Simulation summary

- tetragonal Ag2GaSiSr (No. 107): vdW-DF-cx density of states within about 0.2 eV of the Fermi level 0.379 states/eV per atom
- tetragonal NiPt (No. 141): DFT (r2SCAN) log moment slope with log volume 0.78, hydrostatic bulk modulus 234 GPa
- TiFePtZn (F-43m): DFT (r2SCAN) energy above hull 101 meV/atom, cohesive energy 4.61 eV/atom, density 10.81 g/cm³, formation energy with spin-orbit coupling -0.484 eV/atom
- layered lithium cobalt oxide: vdW-DF-cx (remark: without LO-TO splitting) highest zone-center phonon 583 cm-1 [experimental value: highest zone-centre phonon = 595 cm⁻¹ (rhombohedral layered, Raman spectroscopy)]
- cubic AgInY2 (No. 225): DFT (r2SCAN) interband ε2 (3 eV) 10, interband ε2 (5 eV) 3.9
- hexagonal CaZnOS (calcium zinc oxysulfide) (No. 186), ε_[11-20] = +1.5%, uniaxial: r2SCAN+D3(BJ) lowest optical phonon at the zone centre (negative if imaginary) 71.42 cm⁻¹, mean electronic relative permittivity 4.458, long-wavelength refractive index (mean over directions) 2.111
- chalcopyrite MgSb2Sn, temperature: 900, bands: hse06, carriers: electrons, doping: 19: perturbation theory (r2SCAN) electronic permittivity, as AMSET was given it 12.0
- CrB4(100) on Nd2O2Se(01-11): r2SCAN+rVV10 (remark: this method failed a lab check: work of separation) work of separation 1.83 J/m²
- In(110) on trigonal SiO2(01-11): r2SCAN+rVV10 shortest distance across 2.28 Å
- cubic AgAuMg3 (No. 221): DFT (r2SCAN) interband ε2 (0.5 eV) 87, interband ε2 (0.75 eV) 49, interband ε2 (1 eV) 35, interband ε2 (1.25 eV) 27, interband ε2 (1.5 eV) 28, interband ε2 (2 eV) 8.9
- tetragonal InZn2Zr3 (No. 123): DFT (r2SCAN) mean interband ε2 from 800 to 2500 nm 36
- Ag3SbS4 (Pmn21), electrons: HSE06 + spin-orbit coupling highest power factor over relaxation time (300 K) 1.6 ×10¹⁰ W/(m K² s), highest power factor over relaxation time (600 K) 4.4 ×10¹⁰ W/(m K² s), highest power factor over relaxation time (900 K) 7.6 ×10¹⁰ W/(m K² s)